DFT results

At the r²SCAN+U level, O4TaTi (P-421m) shows a cell volume per atom of 11.4 Å^3/atom. At the r²SCAN+rVV10 level, TaNb2Bi (P42/mmc) shows a cell volume per atom of 19.0 Å^3/atom. At the DFT (r2SCAN) level, zirconium(IV) fluoride (P21/c) shows a cell volume per atom of 12.0 Å^3/atom. Measurements on ZrF4 (P42/m) find a volume of 12.04 Å³/atom (293 K, diffraction). At the DFT (r2SCAN) level, K4AtO5 (I4) shows a cell volume per atom of 18.6 Å^3/atom. According to PET-OMAD-S (machine-learned potential), CsH6LuRu (F-43m) has a cell volume per atom of 11.9 Å^3/atom. At the r²SCAN+U level, inverse spinel nickel(II) aluminate (P4122) shows a cell volume per atom of 9.3 Å^3/atom. At the DFT (r2SCAN) level, HfNa2O6Te (R-3) shows a cell volume per atom of 11.9 Å^3/atom. At the DFT (PBEsol) level, Mg2In3MnS8 (R-3m) (at 1 GPa) shows a cell volume per atom of 21.0 Å^3/atom. According to r²SCAN+rVV10, CdKTe3Y (Cmcm) has a cell volume per atom of 33.8 Å^3/atom. At the r²SCAN+U level, F6NbV (Fm-3m) shows a cell volume per atom of 16.4 Å^3/atom. According to Stillinger-Weber (force field), Hg3S4Se2Zn3 (P3m1) (under uniaxial strain of +0.75% in the [11-20] direction) has a cell volume per atom of 23.4 Å^3/atom. According to MACE-MPA-0 (machine-learned potential), Co4SnZr (F-43m) has a cell volume per atom of 13.7 Å^3/atom.